Simulation summary

NiAl3 (P-6m2) | PET-OMAD-S (machine-learned potential) | entropy at 298.15 K: 103.00 J/(mol K) [observed: NiAl3 (orthorhombic, Pnma): standard entropy 110.7 J/(mol K) (298 K)]
GaF3 (R-3c) | PET-OMAD-S (machine-learned potential) | entropy at 298.15 K: 88.16 J/(mol K) [observed: standard entropy 96 J/(mol K) (298 K)]
GaScY2N4 (R-3m) | PET-OMAD-S (machine-learned potential) | entropy at 298.15 K: 164.08 J/(mol K)
wurtzite AlN (P63mc), at 20 GPa | LDA | entropy at 298.15 K: 18.858 J/(mol K) [observed: AlN (P63mc) at ambient pressure: standard entropy 20.2 J/(mol K) (298.15 K, evaluated compilation)]
Al2PAs (R-3m) | PBEsol | entropy at 298.15 K: 118.16 J/(mol K)
PtK2Br4 (P4/mmm) | PBEsol | entropy at 298.15 K: 328.09 J/(mol K)
YKSe2 (R-3m) | PET-OMAD-S (machine-learned potential) | entropy at 298.15 K: 156.40 J/(mol K)
Be (P6_3/mmc), under an applied pressure of 6 GPa | PBE | entropy at 298.15 K: 8.100 J/(mol K) [observed: Be (P63/mmc) at ambient pressure: standard entropy 2.3 cal/(mol K) (298 K)]
In2ScN3 (P-3m1) | PBEsol | entropy at 298.15 K: 128.28 J/(mol K)
BeLiP (P4/nmm) | PET-OMAD-S (machine-learned potential) | entropy at 298.15 K: 52.86 J/(mol K)
SnPbTe2 (R-3m) | PET-OMAD-S (machine-learned potential) | entropy at 298.15 K: 211.60 J/(mol K)
WC-type VN | PBEsol | entropy at 298.15 K: 20.46 J/(mol K) [observed: VN (NaCl type, Fm-3m): standard entropy 37 J/(mol K) (298 K)]
zircon-type LuPO4 (I4_1/amd), under an applied pressure of 3 GPa | PBEsol | entropy at 298.15 K: 97.92 J/(mol K) [observed: LuPO4 (I41/amd) at ambient pressure: standard entropy 99.72 J/(mol K) (298.15 K, adiabatic calorimetry)]
Ca2PI (R-3m) | PET-OMAD-S (machine-learned potential) | entropy at 298.15 K: 147.68 J/(mol K)
w-BN (P63mc), at 8 GPa | PET-OMAD-S (machine-learned potential) | entropy at 298.15 K: 7.058 J/(mol K) [observed: BN (phase not stated) at ambient pressure: standard entropy 14.81 J/(mol K) (298.15 K)]
AlAg (P6_3/mmc) | PBEsol | entropy at 298.15 K: 71.26 J/(mol K)